Computed values

K2ZnSn2Se6 [P4/ncc, tetragonal]
functional: MS2
unit-cell edge length a: 8.270 angstrom
length of lattice vector c: 19.667 angstrom
experimental value: a = 8.151, c = 19.57 Å (293 K, diffraction)

α-cadmium(II) sulfate, under 2 GPa
functional: r2SCAN
unit-cell edge length a: 6.586 angstrom
b: 4.644 angstrom
length of lattice vector c: 4.676 angstrom
ρ_calc: 4.841 g/cm3
mean NN distance: 1.601 angstrom
shortest S–neighbor distance in the first coordination shell: 1.469 angstrom
experimental value: CdSO4 (Pmn21): a = 6.558, b = 4.698, c = 4.719 Å (diffraction, on the paper's own axes); CdSO4 (rhombic, Pmn21) at ambient pressure: density 4.69 g/cm³

ordered Ga0.5Al0.5Sb0.5As0.5 [P1, triclinic]
functional: PBEsol
unit-cell edge length a: 4.176 angstrom
b: 4.176 angstrom
length of lattice vector c: 5.917 angstrom
ρ_calc: 4.722 g/cm3
mean NN distance: 2.525 angstrom
average bond length from Al to its 4 closest atoms: 2.563 angstrom

carbon dioxide-III, under 2 GPa
functional: HSE06+D3
unit-cell edge length a: 5.229 angstrom
b: 4.681 angstrom
length of lattice vector c: 6.316 angstrom
ρ_calc: 1.891 g/cm3
mean NN distance: 1.161 angstrom
shortest O–neighbor distance in the first coordination shell: 1.161 angstrom
experimental value: CO2 (solid, Pa-3) at ambient pressure: density 1.56 g/cm³ (solid)

ScIn2AlN4 [R-3m], at 4 GPa
functional: r2SCAN
unit-cell edge length a: 3.154 angstrom
length of lattice vector c: 30.85 angstrom
ρ_calc: 6.701 g/cm3
mean NN distance: 2.197 angstrom
shortest In–neighbor distance in the first coordination shell: 2.282 angstrom
distance from indium to the furthest atom in its first coordination sphere: 2.306 angstrom

CaGd2O4 [Fd-3m, cubic], N_{O} defect, substitution level 1/16
functional: PBEsol
remark: doubtful
unit-cell edge length a: 9.672 angstrom
⟨dNN⟩ (dopant site, 4-fold coordination): 2.318 angstrom
change in average atomic volume: 0.215 %

NaScAs2O7 [C2], -1% biaxial strain in the (001) plane
functional: HSE06
unit-cell edge length a: 6.907 angstrom
b: 8.701 angstrom
length of lattice vector c: 4.892 angstrom
ρ_calc: 3.808 g/cm3
mean NN distance: 1.767 angstrom
shortest As–neighbor distance in the first coordination shell: 1.666 angstrom
experimental value: NaScAs2O7 (C2): a = 6.959, b = 8.712, c = 4.817 Å (single crystal, 293 K, single-crystal X-ray diffraction, on the paper's own axes)

GdRh2Si2 [I4/mmm]
functional: AM05
unit-cell edge length a: 4.015 angstrom
length of lattice vector c: 9.970 angstrom
experimental value: a = 4.042, c = 9.986 Å (ThCr2Si2-type tetragonal, powder X-ray diffraction)

HfNbO4 [I-4m2, tetragonal]
functional: r2SCAN
unit-cell edge length a: 3.969 angstrom
length of lattice vector c: 10.31 angstrom
ρ_calc: 6.859 g/cm3
mean NN distance: 2.041 angstrom

Mo3S3Se2Te [Cm, monoclinic], biaxial ε∥ = +0.75%, (001) plane
functional: r2SCAN+D3(BJ)
unit-cell edge length a: 17.07 angstrom
b: 3.300 angstrom
length of lattice vector c: 6.756 angstrom
ρ_calc: 6.092 g/cm3
mean NN distance: 2.465 angstrom
shortest S–neighbor distance in the first coordination shell: 2.395 angstrom

C4H7BrINS2 [Cc], -1.5% uniaxial strain along [100]
functional: HSE06+D3
unit-cell edge length a: 15.50 angstrom
b: 5.853 angstrom
length of lattice vector c: 12.35 angstrom
ρ_calc: 2.424 g/cm3
mean NN distance: 1.390 angstrom
shortest S–neighbor distance in the first coordination shell: 1.692 angstrom
experimental value: C4H7BrINS2 (Cc): a = 15.687, b = 5.807, c = 12.675 Å (293 K, X-ray diffraction, on the paper's own axes)

eta-TiNi3
functional: vdW-DF2
unit-cell edge length a: 5.222 angstrom
length of lattice vector c: 8.524 angstrom
experimental value: a = 5.109, c = 8.319 Å (D0_24, 74.77 at.% Ni)